Calculated properties

compound  symmetry  system  method  volume per atom [Å³ per atom]  experimental value
CeCr2B6  Immm  -  DFT-r2SCAN  9.2  volume = 9.40 Å³/atom (diffraction)
orthorhombic MnSeO3  Pnma, No. 62  -  r2SCAN+rVV10  12.1  volume = 12.33 Å³/atom (diffraction)
orthorhombic KAsO2  Ama2, No. 40  -  DFT-HSE06  18.3  KAsO2 (Pbcm): volume = 18.03 Å³/atom (diffraction)
cubic KF  Fm-3m, No. 225  (001) in-plane biaxial strain of +3%  PET-OMat-S (machine-learned potential)  20.9  unstrained KF (Fm-3m): volume = 19.11 Å³/atom (diffraction)